CuCo₂Nb (space group Fm3̄m, no. 225)
functional: r2SCAN
energy of formation: 0.0 eV/atom

Nb₂HfScC₄ (space group R3̄m, no. 166)
functional: r2SCAN
energy of formation: -0.8 eV/atom

Zr₅Hf₂B₄N₄ (space group R3̄m, no. 166)
functional: r2SCAN
energy of formation: -1.5 eV/atom

Ga₃Au₄AgY₂ (space group P4̄m2, no. 115)
functional: r2SCAN
energy of formation: -0.6 eV/atom

SnBa₂SbP (space group P2₁/m, no. 11)
functional: r2SCAN+rVV10
energy of formation: -1.0 eV/atom

Ir₂RhLaB₂ (space group Cmmm, no. 65)
functional: r2SCAN
energy of formation: -0.7 eV/atom

ordered Ca₂AsCl₀.₅Br₀.₅ (space group P2/m, no. 10)
functional: SevenNet-l3i5 (machine-learned potential)
energy of formation: -1.6 eV/atom

MnNb₂Ti₃ (space group P2₁/m, no. 11)
functional: r2SCAN
energy of formation: 0.0 eV/atom

titanyl fluoride (space group P2₁/c, no. 14)
functional: r2SCAN+rVV10
energy of formation: -3.5 eV/atom

CoSc₂ (space group I4/mcm, no. 140)
functional: LDA
energy of formation: -0.3 eV/atom
experiment: formation enthalpy -80.2 kJ/mol, or -0.277 eV per atom (by direct synthesis calorimetry)

Ag₂BaBr₈ (space group I422, no. 97)
functional: LDA
remark: doubtful: it includes the strain energy of another functional's geometry
energy of formation: -1.0 eV/atom

CoMnSrP₂ (space group I4̄m2, no. 119)
functional: r2SCAN
energy of formation: -0.8 eV/atom